{"formula": "PdPtSn", "sg": "P63/mmc", "xc": "DFT (r2SCAN)", "E_form [eV per atom]": -0.48}
{"formula": "TaW2Mo3", "sg": "I4/mmm", "xc": "DFT (LDA)", "remark": "doubtful: it includes the strain energy of another functional's geometry", "E_form [eV per atom]": -0.08}
{"formula": "IrRh9Mo2", "sg": "P-1", "xc": "DFT (r2SCAN)", "E_form [eV per atom]": -0.12}
{"formula": "Ca2Rb2PAs", "sg": "P4mm", "xc": "PET-OMat-S (machine-learned potential)", "E_form [eV per atom]": -0.81}
{"formula": "Gd2Ni2O5", "sg": "Pna21", "xc": "r2SCAN+U", "E_form [eV per atom]": -2.46}
{"formula": "Sc1.25Zr3.75Sn3", "sg": "P63/mcm", "case": "random alloy", "xc": "DFT (r2SCAN)", "E_form [eV per atom]": -0.65}
{"formula": "ZnPb4SeTe4", "sg": "Imm2", "xc": "MS1", "remark": "doubtful: it includes the strain energy of another functional's geometry", "E_form [eV per atom]": -0.21}
{"formula": "Ba3Ga2O6", "sg": "I4/mmm", "xc": "WC", "remark": "doubtful: it includes the strain energy of another functional's geometry", "E_form [eV per atom]": -2.51}
{"formula": "SnGeO4", "sg": "I-4", "xc": "vdW-DF2", "E_form [eV per atom]": -1.55}
{"formula": "Ag4CuPd4", "sg": "I4/mmm", "xc": "DFT (r2SCAN)", "E_form [eV per atom]": -0.04}
{"formula": "PtSnS2Se2", "sg": "P3m1", "xc": "optB88-vdW", "remark": "doubtful: it includes the strain energy of another functional's geometry", "E_form [eV per atom]": -0.41}
{"formula": "Li2CuO2", "sg": "C2/m", "experiment": "Li2CuO2 (Immm): formation enthalpy = -780.6 kJ/mol (powder, 298 K, HCl solution calorimetry at room temperature)", "xc": "DFT (r2SCAN)", "E_form [eV per atom]": -1.52}
{"formula": "RhReHf2", "sg": "P4/mmm", "xc": "DFT (PBEsol)", "E_form [eV per atom]": -0.71}
{"formula": "Ga2Al3", "sg": "R-3m", "xc": "DFT (PBEsol)", "E_form [eV per atom]": 0.01}
{"formula": "Zn2LaCsBr8", "sg": "R-3", "xc": "r2SCAN+rVV10", "E_form [eV per atom]": -1.59}
{"formula": "GdRb3F6", "sg": "C2", "xc": "DFT (r2SCAN)", "E_form [eV per atom]": -3.50}
{"formula": "InSb3S6", "sg": "R3m", "xc": "r2SCAN+rVV10", "E_form [eV per atom]": -0.37}
{"formula": "Tl2GeI2Cl2", "sg": "I4/mmm", "xc": "r2SCAN+rVV10", "E_form [eV per atom]": -0.83}
{"formula": "CsLuScThTe2", "sg": "P4mm", "xc": "DFT (r2SCAN)", "E_form [eV per atom]": -0.95}
{"formula": "Cs2OHF", "sg": "P21/m", "xc": "DFT (r2SCAN)", "E_form [eV per atom]": -1.95}
{"formula": "Bi2S3", "sg": "R-3m", "experiment": "Bi2S3 (Pnma): formation enthalpy = -143.2 kJ/mol", "xc": "r2SCAN+rVV10", "E_form [eV per atom]": -0.42}
{"formula": "Mg3Sr3SeTeS4", "sg": "C2", "xc": "PET-MAD-S 1.6 (machine-learned potential)", "E_form [eV per atom]": -1.88}
{"formula": "Al4GaPd3La2", "sg": "P-4m2", "xc": "DFT (r2SCAN)", "E_form [eV per atom]": -0.83}
{"formula": "PmKTe4", "sg": "P4/nbm", "xc": "r2SCAN+rVV10", "E_form [eV per atom]": -1.14}
{"formula": "LaCuPH", "sg": "P4/nmm", "xc": "DFT (r2SCAN)", "E_form [eV per atom]": -0.97}
{"formula": "PdFe5Pt2", "sg": "I4/mmm", "xc": "hybrid DFT (HSE06)", "remark": "doubtful: it relaxed to a cell whose proportions differ from the given one's by over 8%", "E_form [eV per atom]": -0.39}
{"formula": "PaLi7O6", "sg": "P1", "xc": "DFT (r2SCAN)", "E_form [eV per atom]": -2.51}
{"formula": "Cu5Rh", "sg": "Cmmm", "xc": "DFT (LDA)", "remark": "doubtful: it includes the strain energy of another functional's geometry", "E_form [eV per atom]": 0.04}
{"formula": "Cs2CdSnSe4", "sg": "C2/c", "xc": "r2SCAN+rVV10", "E_form [eV per atom]": -1.03}
{"formula": "C12H18Cl2N2PdS", "sg": "P-1", "xc": "r2SCAN+rVV10", "E_form [eV per atom]": -0.15}
{"formula": "Sr2Mn2O4Se", "sg": "Pnma", "xc": "DFT (r2SCAN)", "E_form [eV per atom]": -2.45}
{"formula": "Ru9VNb2", "sg": "P4/mmm", "xc": "DFT (r2SCAN)", "E_form [eV per atom]": -0.13}